First-principles data

Compound, Space group, Functional, Result, experimental value
monoclinic Sr6Y2Al4O15, C2, the RPA on formation and cohesion (on r2SCAN's orbitals), atomisation energy per atom within the random phase approximation (RPA) 5.90 eV per atom; ΔEf^RPA -3.40 eV per atom, -
orthorhombic FeAsTe, P21212, the RPA on formation and cohesion (on r2SCAN's orbitals), atomisation energy per atom within the random phase approximation (RPA) 3.32 eV per atom, -
antifluorite Mg2Ge, -, the RPA on formation and cohesion (on r2SCAN's orbitals), atomisation energy per atom within the random phase approximation (RPA) 2.58 eV per atom; ΔEf^RPA -0.38 eV per atom, formation enthalpy -103 kJ/mol (least negative of the published measurements)
Ti6Si2B, P-62m, the RPA on formation and cohesion (on r2SCAN's orbitals), atomisation energy per atom within the random phase approximation (RPA) 5.32 eV per atom, -